Simulation summary

PET-OMAD-S (machine-learned potential) gives Cd2CaSb2 (space group P-3m1, no. 164) a G_VRH of 18.28 GPa, a Young's modulus (Voigt–Reuss–Hill average) of 48.13 GPa, an elastic stiffness constant C11 of 82.20 GPa, an elastic stiffness constant C12 of 35.02 GPa, an elastic stiffness constant C13 of 24.12 GPa and an elastic stiffness constant C33 of 66.57 GPa.

DFT (PBEsol) gives Ba2SeS (space group P4/mmm, no. 123) a G_VRH of 24.33 GPa, a Young's modulus (Voigt–Reuss–Hill average) of 61.46 GPa, a highest Gamma-point phonon wavenumber of the calculated cell of 149.2 cm⁻¹, an enthalpy of mixing ΔH_mix from the Fm-3m end members BaS and BaSe of 12.37 meV/atom, a ν_VRH of 0.263 and a polycrystalline longitudinal sound velocity of 3.986 km s⁻¹.

Measurements on YB2C2 (P4/mbm) find a shear modulus of 87 GPa (polycrystal) and a Young's modulus of 207 GPa (polycrystal). PET-OMAD-S (machine-learned potential) predicts that YB2C2 (space group P4/mbm, no. 127) has a G_VRH of 132.8 GPa, a Young's modulus (Voigt–Reuss–Hill average) of 321.4 GPa, an elastic stiffness constant C11 of 519.9 GPa, an elastic stiffness constant C12 of 196.9 GPa, an elastic stiffness constant C13 of 49.23 GPa and an elastic stiffness constant C33 of 228.3 GPa.

SevenNet-0 (machine-learned potential) predicts that CoRuZrSi2 (space group I-4m2, no. 119) has a G_VRH of 49.23 GPa, a Young's modulus (Voigt–Reuss–Hill average) of 135.3 GPa, an elastic stiffness constant C11 of 221.6 GPa, an elastic stiffness constant C12 of 137.4 GPa, an elastic stiffness constant C13 of 156.9 GPa and an elastic stiffness constant C33 of 290.9 GPa.